| Formula | Space group | Case | Theory | Bulk modulus B [GPa] | measured |
|---|---|---|---|---|---|
| orthorhombic TiAu5Zn4 | Pmmm, No. 47 | - | DFT (r2SCAN) | 138 | - |
| beta-Cu2V2O7 | - | - | r2SCAN+U | 84 | bulk modulus 53.9 GPa (single crystal, single-crystal X-ray diffraction in helium) |
| CaCo4Ga8 | I4/mmm | - | DFT (r2SCAN) | 108 | - |
| HfNiSn half-Heusler | - | - | HSEsol | 148 | - |
| tetragonal ZrIrPd2 | P4/mmm, No. 123 | - | DFT (r2SCAN) | 216 | - |
| NaCu4S4 | P-3m1 | - | DFT (r2SCAN) | 66 | - |
| CaSiO3 | C2/c | - | DFT (r2SCAN) | 80 | bulk modulus 86 GPa (single crystal, single-crystal X-ray diffraction in a diamond-anvil cell to 9.94 GPa) |
| orthorhombic Cu2CdSnTe2S2 | Fmm2, No. 42 | - | r2SCAN+rVV10 | 61 | - |
| hexagonal Hf4C2AsSe | P-6m2, No. 187 | - | SevenNet-0 (machine-learned potential) | 156 | - |
| Ag3HfTe4 | P-43m | - | DFT (r2SCAN) | 15 | - |
| rhombohedral Mg2AlTaO6 | R3, No. 146 | fixed Mg2ScTaO6 cell | DFT (r2SCAN) | 120 | - |
| monoclinic WNi3Rh | P2_1/m, No. 11 | - | DFT (r2SCAN) | 268 | - |